## W2FeRh9 [P4/mmm]
r2SCAN results
largest spin magnetic moment in an atom-centered sphere: 3.51 μ_B

## Mn4Co5Ga [P4/mmm]
r2SCAN results
largest spin magnetic moment in an atom-centered sphere: 3.15 μ_B

## MnOF [C2/m]
r2SCAN+U results
largest spin magnetic moment in an atom-centered sphere: 3.35 μ_B

## RbMnCl2F [P4/mmm]
r2SCAN+U results
largest spin magnetic moment in an atom-centered sphere: 4.15 μ_B

## MgCrF6 [P312]
r2SCAN+U results
largest spin magnetic moment in an atom-centered sphere: 1.64 μ_B

## Mn13Si2 [P-1]
r2SCAN results
largest spin magnetic moment in an atom-centered sphere: 3.51 μ_B

## Ba3YTi2O8 [P-1]
r2SCAN+U results
largest spin magnetic moment in an atom-centered sphere: 0.46 μ_B

## La2MnRhO6 [C2/m]
r2SCAN+U results
largest spin magnetic moment in an atom-centered sphere: 3.33 μ_B

## Y2CoP [Amm2]
r2SCAN results
largest spin magnetic moment in an atom-centered sphere: 1.45 μ_B

## NpH2Br6 [Pnnm]
r2SCAN+rVV10 results
largest spin magnetic moment in an atom-centered sphere: 2.94 μ_B

## BaCo(SeO3)2 [C2/c]
r2SCAN+U results
largest spin magnetic moment in an atom-centered sphere: 2.53 μ_B
min E(other magnetic orders) − min E(altermagnetic orders): -4.8 meV per magnetic atom

## NbVPd2 [P4/mmm]
r2SCAN results
largest spin magnetic moment in an atom-centered sphere: 1.72 μ_B

## KCaCoCl5 [C2/c]
r2SCAN+U+rVV10 results
largest spin magnetic moment in an atom-centered sphere: 2.60 μ_B

## Hf5Ti2In5 [C2/m]
r2SCAN results
largest spin magnetic moment in an atom-centered sphere: 0.57 μ_B

## Ti12CuAl3 [P4/mmm]
r2SCAN results
largest spin magnetic moment in an atom-centered sphere: 0.87 μ_B

## Sr3Fe2O5Cl2 [I4/mmm]
r2SCAN+U results
largest spin magnetic moment in an atom-centered sphere: 3.76 μ_B
observed: ordered moment 4.4 μB (for Fe, neutron powder diffraction at low temperature)

## ZrFe6Sn6 [P6/mmm]
r2SCAN results
largest spin magnetic moment in an atom-centered sphere: 2.71 μ_B
min E(other magnetic orders) − min E(altermagnetic orders): -301 meV per magnetic atom

## MnIrGa [Pnma]
r2SCAN results
largest spin magnetic moment in an atom-centered sphere: 3.74 μ_B
min E(other magnetic orders) − min E(altermagnetic orders): -17 meV per magnetic atom

## TiPtAl [P63/mmc]
r2SCAN results
largest spin magnetic moment in an atom-centered sphere: 0.40 μ_B

## CuZn2F6 [P42/mnm]
r2SCAN+U results
largest spin magnetic moment in an atom-centered sphere: 0.82 μ_B
min E(other magnetic orders) − min E(altermagnetic orders): -1.4 meV per magnetic atom

## Li2CuF5 [C2/c]
r2SCAN results
largest spin magnetic moment in an atom-centered sphere: 1.20 μ_B
min E(other magnetic orders) − min E(altermagnetic orders): -0.6 meV per magnetic atom

## beta-gadolinium dihydride
r2SCAN results
largest spin magnetic moment in an atom-centered sphere: 6.93 μ_B

## CsUNpO6 [Imma]
r2SCAN+U results
largest spin magnetic moment in an atom-centered sphere: 1.82 μ_B
min E(other magnetic orders) − min E(altermagnetic orders): -0.3 meV per magnetic atom

## Sc3Co2 [C2/m]
r2SCAN results
largest spin magnetic moment in an atom-centered sphere: 1.01 μ_B

## cobalt(II) arsenate hydroxide [Pnnm]
r2SCAN+U results
largest spin magnetic moment in an atom-centered sphere: 2.62 μ_B
average spin splitting within 1 eV below the valence band maximum: 0.007 eV
avg. spin splitting (CBM to CBM + 1 eV): 0.007 eV

## Tl3Mn2PaS6 [C2/m]
r2SCAN results
largest spin magnetic moment in an atom-centered sphere: 4.34 μ_B

## Fe2Ni2Ir5 [C2/m]
r2SCAN results
largest spin magnetic moment in an atom-centered sphere: 3.16 μ_B

## Bi4MnSe7 [Cm]
r2SCAN+rVV10 results
largest spin magnetic moment in an atom-centered sphere: 4.34 μ_B

## Ba2Cu2FeF12 [P-1]
r2SCAN+U results
largest spin magnetic moment in an atom-centered sphere: 4.03 μ_B

## CaFe3(CO3)4 [R3]
r2SCAN+U results
largest spin magnetic moment in an atom-centered sphere: 3.46 μ_B

## LaMn2B6 [Immm]
r2SCAN results
largest spin magnetic moment in an atom-centered sphere: 2.22 μ_B

## Li3Mg2NpS6 [C2/m]
r2SCAN results
largest spin magnetic moment in an atom-centered sphere: 2.35 μ_B